First-principles data

## Ta4Ru (I4/m)
PBEsol+DMFT results
electronic heat capacity coefficient γ: 7.330 mJ/(mol K²)

## MnIr3 (C2/m)
r²SCAN results
energy above hull: 28 meV/atom
cohesive energy: 6.38 eV/atom
states at Fermi level: 0.68 per eV per atom
unenhanced Sommerfeld coefficient: 6.44 mJ/(mol K²)
density: 18.7 g/cm³
formation energy with spin-orbit coupling: -0.229 eV/atom

## GdBiO4 (C2/c)
r²SCAN results
isochoric heat capacity (50 K): 24.0 J/(mol K)
isochoric heat capacity (100 K): 55.8 J/(mol K)
isochoric heat capacity (200 K): 99.0 J/(mol K)
isochoric heat capacity (298 K): 120.6 J/(mol K)
isochoric heat capacity (600 K): 141.0 J/(mol K)
isochoric heat capacity (1000 K): 146.4 J/(mol K)

## Cr4OF11 (C2)
r2SCAN+U results
isochoric heat capacity (50 K): 34 J/(mol K)
isochoric heat capacity (100 K): 120 J/(mol K)
isochoric heat capacity (200 K): 251 J/(mol K)
isochoric heat capacity (298 K): 315 J/(mol K)
isochoric heat capacity (600 K): 374 J/(mol K)
isochoric heat capacity (1000 K): 390 J/(mol K)

## FeS (P4/nmm)
PBEsol+DMFT results
electronic heat capacity coefficient γ: 3.100 mJ/(mol K²)
measured: Sommerfeld coefficient = 3.8 mJ/(mol K²) (from 0.4 to 15 K, from the heat capacity, on crystals)

## ScGa(BO3)2 (R-3)
r²SCAN results
vibrational entropy (50 K): 3 J/(mol K)
vibrational entropy (100 K): 21 J/(mol K)
vibrational entropy (200 K): 75 J/(mol K)
vibrational entropy (298 K): 128 J/(mol K)
vibrational entropy (600 K): 257 J/(mol K)
vibrational entropy (1000 K): 371 J/(mol K)

## Ca4Co3Ir3Pb2 (R-3m), +1% isotropic strain within the (0001) plane
PBEsol+DMFT results
electronic heat capacity coefficient γ: 201.0 mJ/(mol K²)

## ZrCoSi3 (Cmmm)
r²SCAN results
energy above hull: 17 meV/atom
cohesive energy: 5.50 eV/atom
states at Fermi level: 0.30 per eV per atom
unenhanced Sommerfeld coefficient: 3.55 mJ/(mol K²)
density: 5.24 g/cm³

## Sc6SnGe2S3 (C2/m)
r²SCAN results
energy above hull: 74 meV/atom
cohesive energy: 5.11 eV/atom
states at Fermi level: 0.29 per eV per atom
unenhanced Sommerfeld coefficient: 8.3 mJ/(mol K²)
density: 4.33 g/cm³
formation energy with spin-orbit coupling: -1.440 eV/atom

## MnNiS2 (P-4m2)
PBEsol+DMFT results
electronic heat capacity coefficient γ: 10.716 mJ/(mol K²)

## Y6RuZn5 (Cmmm)
r²SCAN results
energy above hull: 0.0 meV/atom
cohesive energy: 3.60 eV/atom
states at Fermi level: 0.59 per eV per atom
unenhanced Sommerfeld coefficient: 16.8 mJ/(mol K²)
density: 6.04 g/cm³

## ScCu2Ag (Fm-3m)
r²SCAN results
energy above hull: 108 meV/atom
cohesive energy: 3.81 eV/atom
states at Fermi level: 0.60 per eV per atom
unenhanced Sommerfeld coefficient: 5.64 mJ/(mol K²)
density: 7.59 g/cm³

## BaMgAg2 (R3m)
r²SCAN results
energy above hull: 87 meV/atom
cohesive energy: 2.53 eV/atom
states at Fermi level: 0.53 per eV per atom
unenhanced Sommerfeld coefficient: 5.04 mJ/(mol K²)
density: 5.38 g/cm³

## PtCo4Ni3 (Pmm2), -1% biaxial strain in the (010) plane
PBEsol+DMFT results
electronic heat capacity coefficient γ: 141.20 mJ/(mol K²)

## Sr3Ni4Al2 (C2/m)
r²SCAN results
energy above hull: 112 meV/atom
cohesive energy: 3.70 eV/atom
states at Fermi level: 0.58 per eV per atom
unenhanced Sommerfeld coefficient: 12.33 mJ/(mol K²)
density: 4.75 g/cm³

## Ta3Ru2Pt (Pmma)
r²SCAN results
energy above hull: 96 meV/atom
cohesive energy: 7.44 eV/atom
states at Fermi level: 0.73 per eV per atom
unenhanced Sommerfeld coefficient: 10.26 mJ/(mol K²)
density: 16.26 g/cm³
formation energy with spin-orbit coupling: -0.427 eV/atom